{"compound": "B3Al5Sb7As", "space_group": "R3m", "method": "PET-MAD-S 1.6+D3(BJ) (machine-learned potential)", "cell volume per atom [A^3/atom]": 23.9}
{"compound": "α-tellurium dioxide", "method": "r²SCAN", "cell volume per atom [A^3/atom]": 14.9, "lab value": "volume = 14.66 Å³/atom (diffraction)"}
{"compound": "Ga2AuLa", "space_group": "R-3m", "method": "AM05", "cell volume per atom [A^3/atom]": 21.4}
{"compound": "Zn6Au2CuNb3", "space_group": "Cmmm", "system": "-3.6% uniaxial strain along [010]", "method": "HSE", "cell volume per atom [A^3/atom]": 15.4}
{"compound": "Al5Ti", "space_group": "Cm", "method": "SevenNet-l3i5 (machine-learned potential)", "cell volume per atom [A^3/atom]": 16.2}
{"compound": "La2SrS2F4", "space_group": "I4/mmm", "system": "-0.5% biaxial strain in the (001) plane", "method": "AM05", "cell volume per atom [A^3/atom]": 17.6}
{"compound": "MgCd4S5", "space_group": "I-4m2", "method": "r²SCAN", "cell volume per atom [A^3/atom]": 24.8}
{"compound": "GaPt3Y4", "space_group": "Pmm2", "system": "+1% biaxial strain in the (001) plane", "method": "r²SCAN", "cell volume per atom [A^3/atom]": 22.7}
{"compound": "HfSr2Se4", "space_group": "P21/m", "method": "HSE", "cell volume per atom [A^3/atom]": 31.0}
{"compound": "RhRbTe2", "space_group": "P-3m1", "method": "r²SCAN", "cell volume per atom [A^3/atom]": 29.7}
{"compound": "GaZn11Sr", "space_group": "C2/m", "method": "r²SCAN", "cell volume per atom [A^3/atom]": 16.0}
{"compound": "ZnAg2Sb", "space_group": "P4/nmm", "method": "r2SCAN+rVV10", "cell volume per atom [A^3/atom]": 19.2}
{"compound": "CrLaCl2F4", "space_group": "I4/mmm", "system": "spins alternating (101) planes", "method": "GGA-PBEsol", "cell volume per atom [A^3/atom]": 22.4}
{"compound": "NiAlMo8Ti2", "space_group": "P-1", "method": "GGA-PBEsol", "cell volume per atom [A^3/atom]": 14.9}
{"compound": "Pd4Ag4Ge", "space_group": "I4/mmm", "method": "MACE-MPA-0 (machine-learned potential)", "cell volume per atom [A^3/atom]": 16.5}
{"compound": "CoPTe", "space_group": "P213", "method": "r²SCAN", "cell volume per atom [A^3/atom]": 16.6}
{"compound": "Ba2MoO4", "space_group": "Immm", "method": "r2SCAN+U", "cell volume per atom [A^3/atom]": 15.8}
{"compound": "C16H14Cl2N4OZn", "space_group": "P-1", "method": "r2SCAN+rVV10", "cell volume per atom [A^3/atom]": 10.7}
{"compound": "AlGaIn3N5", "space_group": "Cm", "method": "r²SCAN", "cell volume per atom [A^3/atom]": 13.5}
{"compound": "AuY2", "space_group": "Pnma", "method": "r²SCAN", "cell volume per atom [A^3/atom]": 26.4, "lab value": "volume = 26.05 Å³/atom (293 K, diffraction)"}
{"compound": "ZnCu2Ti", "space_group": "F-43m", "method": "r²SCAN", "cell volume per atom [A^3/atom]": 13.1}
{"compound": "AgPdYSi2", "space_group": "I-4m2", "method": "r²SCAN", "cell volume per atom [A^3/atom]": 17.6}
{"compound": "AuCsP2S7", "space_group": "C2/c", "method": "r2SCAN+rVV10", "cell volume per atom [A^3/atom]": 26.1}
{"compound": "Heusler MnNi2Sb", "method": "r²SCAN", "cell volume per atom [A^3/atom]": 13.7, "lab value": "volume = 13.50 Å³/atom (diffraction)"}
{"compound": "K4CuAgSb2", "space_group": "C2/m", "method": "HSE", "cell volume per atom [A^3/atom]": 34.0}
{"compound": "niobium diphosphide", "space_group": "C2/m", "method": "GGA-PBEsol", "cell volume per atom [A^3/atom]": 15.6}
{"compound": "TiWCoCu", "space_group": "Pmmm", "method": "HISS", "cell volume per atom [A^3/atom]": 13.0}
{"compound": "K2NiPbO4", "space_group": "P2/m", "system": "spins alternating (001) planes", "method": "r²SCAN", "cell volume per atom [A^3/atom]": 14.0}
{"compound": "Au2CdGeTe4", "space_group": "I-4", "method": "GGA-PBEsol", "cell volume per atom [A^3/atom]": 30.9}
{"compound": "AgAuIn", "space_group": "I4mm", "method": "r²SCAN", "cell volume per atom [A^3/atom]": 19.3}
{"compound": "MoWN4", "space_group": "P21", "method": "r²SCAN", "cell volume per atom [A^3/atom]": 9.4}
{"compound": "AlInTi2", "space_group": "P4/mmm", "method": "GGA-PBEsol", "cell volume per atom [A^3/atom]": 17.1}